First-principles data

[r²SCAN] magnesium copper phosphide MgCuP (Pnma): Pugh's ratio B/G = 1.83, speed of longitudinal sound waves = 6.25 km/s, transverse speed of sound = 3.51 km/s, average sound velocity = 3.91 km/s, θD = 475 K, lower limit of lattice thermal conductivity = 1.2 W/(m K)
[MACE-MPA-0 (machine-learned potential)] SnPtS4 (P-4m2), +2% uniaxial strain along [001]: V/N = 22.6 Å3/atom
[r2SCAN+U] SrGeMoO5 (C2/c): electron effective mass = 2.40 m₀
[HSE] (011) tin hypothiodiphosphate surface (P21/c), SnS termination above 2 S, from the bulk band edges: valence band maximum below the vacuum level = 6.24 eV
[DD-r2SCANH] magnesium chromate (Cmcm): DD-r2SCANH minimum direct gap minus fundamental gap = 0.09 eV
[r²SCAN] Mg9LaSc2 intermetallic (C2/m): average DOS within approximately ±0.4 eV of the Fermi level = 0.830 states/eV per atom
[r²SCAN] La4Al (C2/m): d(log moment)/d(log volume) = 3.23, bulk modulus (K) = 27.0 GPa
[r2SCAN+U] barium vanadium oxide Ba3V2O7 (I4/mmm): net magnetic moment μ = 0.00 Bohr magnetons per atom
[r²SCAN] hafnium nickel silicide HfNiSi2 (Immm): bandgap calculated with spin–orbit coupling (SOC) = 0.00 eV
[optB86b-vdW] ferric selenite (P63/m): a-axis lattice constant = 7.850 Å, lattice parameter c = 7.373 Å; vs observed: a = 7.872, c = 7.326 Å (single crystal, single-crystal X-ray diffraction)
[SCAN+rVV10] magnesium lead selenide MgPbSe2 (Pmn21): V/N = 26.4 Å3/atom
[r2SCAN + SOC] cubic titanium(IV) sulfide, holes (remark: The undoped crystal's own electrons and holes change the coefficient by 10 μV/K or more up to 10¹⁹ per cm³ at 300 K, up to 10²⁰ at 600 K and up to 10²⁰ at 900 K, and the second set's often at heavier doping and lower temperature too. Those values, of which some even have their sign reversed, hang on the gap, and on giving electrons and holes the same relaxation time. r2SCAN usually makes a gap too narrow. HSE06 gives these bands a gap of 0.23 eV): Seebeck coefficient at 600 K and a carrier concentration of 1e+18 cm⁻³ = 0 μV/K, Seebeck coefficient at 600 K and a carrier concentration of 1e+19 cm⁻³ = 13 μV/K, Seebeck coefficient at 600 K and a carrier concentration of 1e+20 cm⁻³ = 109 μV/K, Seebeck coefficient at 600 K and a carrier concentration of 1e+21 cm⁻³ = 105 μV/K
[r²SCAN] Nb6IrSi (F4132), (211) surface: electron work function = 3.89 eV
[r2SCAN+rVV10 with HSE06 band edges] strontium trisulfide (Aea2), S-site Cl, 8b lattice site, (x, y, z) = (0.14, 0.17, 0.64), growth limit where this defect forms most easily (remark: further charges may be stable): E_f(q = 0, EF = E_VBM) = 0.77 eV, E_f(q = -1, EF = E_VBM) = 1.04 eV
[r²SCAN] half-Heusler yttrium platinum antimonide: specific heat at constant volume at 298 K = 0.178 kJ/(kg K)
[r2SCAN + SOC] cadmium beryllium sulfide CdBeS2 (I-42d), electron transport: Seebeck coefficient at room temperature and a carrier concentration of 1e+18 cm⁻³ = -333 μV/K, Seebeck coefficient at room temperature and a carrier concentration of 1e+19 cm⁻³ = -152 μV/K, Seebeck coefficient at room temperature and a carrier concentration of 1e+20 cm⁻³ = -43 μV/K